Simulation summary

a 3C-SiC(110) slab (H-terminated 10.8 Å slab) was studied in AM05, where its calculated bandgap energy equals 1.68 eV. Measurements on bulk SiC (β, sphalerite, F-43m) find a band gap of 2.3 eV (298 K). Within HSE, orthorhombic ZnAlAsSe in #25 is found to have a calculated bandgap energy of 1.85 eV. Within HSE, trigonal LuAgSe₂ in #164 is found to have a calculated bandgap energy of 1.97 eV. hexagonal BaZnPb in #194 was studied in r²SCAN, where its calculated bandgap energy equals 0.00 eV. Within r²SCAN, monoclinic KMn₃O₆ in #12 is found to have a calculated bandgap energy of 0.65 eV. Within PBE+D4, MgZn2Se3 in I-4m2 is found to have a calculated bandgap energy of 1.59 eV. CoSO4·H2O in C2/c was studied in r2SCAN+rVV10, where its calculated bandgap energy equals 1.77 eV. Within r2SCAN+D3(BJ), rock salt LiCl in #225 (P = 5 GPa) is found to have a calculated bandgap energy of 7.67 eV. Experiment gives LiCl (rock salt, Fm-3m) at ambient pressure a band gap of 9.4 eV (mostly low-temperature values). Within HSE, orthorhombic TlOH·H₂O in #36 is found to have a calculated bandgap energy of 4.02 eV. Within r2SCAN+rVV10, monoclinic Ga₂SnO₄Cl₂ in #12 is found to have a calculated bandgap energy of 1.39 eV. Within HSE, trigonal NaRhCd₃ in #164 is found to have a calculated bandgap energy of 0.00 eV. orthorhombic SiNBr in #29 was studied in HSE, where its calculated bandgap energy equals 5.68 eV. monoclinic K₂TeI₆ in #14 was studied in HSE, where its calculated bandgap energy equals 2.18 eV. In the lab, it shows an optical gap of 1.38 eV (optical). Within r2SCAN+rVV10, monoclinic TaNbO₄Br₂ in #11 is found to have a calculated bandgap energy of 1.72 eV. Within r²SCAN, monoclinic Ra₂FeGeO₆ in #4 is found to have a calculated bandgap energy of 1.14 eV. tetragonal InBN₂ in #115 ((001) plane strained biaxially by -2%) was studied in GW (G0W0 from PBE), where its calculated bandgap energy equals 1.44 eV. ZnPO3I in P21 was studied in HSE, where its calculated bandgap energy equals 4.45 eV. Within GW (G0W0 from PBE), wurtzite ZnSe ((0001) plane strained biaxially by +2%) is found to have a calculated bandgap energy of 2.00 eV. When unstrained ZnSe (wurtzite, P63mc) is measured, the band gap is 2.8 eV (0 K, direct). Within rev-vdW-DF2, trigonal WMoS₃Se in #156 is found to have a calculated bandgap energy of 0.70 eV. rock salt SrSe ((001) plane strained biaxially by -3.6%) was studied in GGA-PBEsol, where its calculated bandgap energy equals 1.86 eV. When unstrained SrSe (NaCl type, Fm-3m) is measured, the optical gap is 3.73 eV (300 K, absorption edge). CaO (-1.5% strain applied along the [001] axis) was studied in HSE06@PBE, where its calculated bandgap energy equals 5.54 eV. Experimentally, unstrained CaO (NaCl type, Fm-3m) has a band gap of 7.0 eV (approximate value). Within HSE06@PBE, rhombohedral CdCl₂ in #166 ((0001) plane strained biaxially by -1.2%) is found to have a calculated bandgap energy of 4.83 eV. In the lab, unstrained CdCl2 (R-3m) shows a band gap of 6.4 eV (single crystal, near-normal-incidence reflectance). trigonal GaAl₂N₃ in #156 ((0001) plane strained biaxially by -2%) was studied in HSE, where its calculated bandgap energy equals 4.16 eV. As measured, GaAl2N3 (alloy, P63mc) has a band gap of 4.87 eV (film, optical transmittance and reflectance). 3R-AgScO₂ was studied in r²SCAN, where its calculated bandgap energy equals 2.52 eV. In experiments on it, the optical gap is 3.8 eV (powder, diffuse reflectance).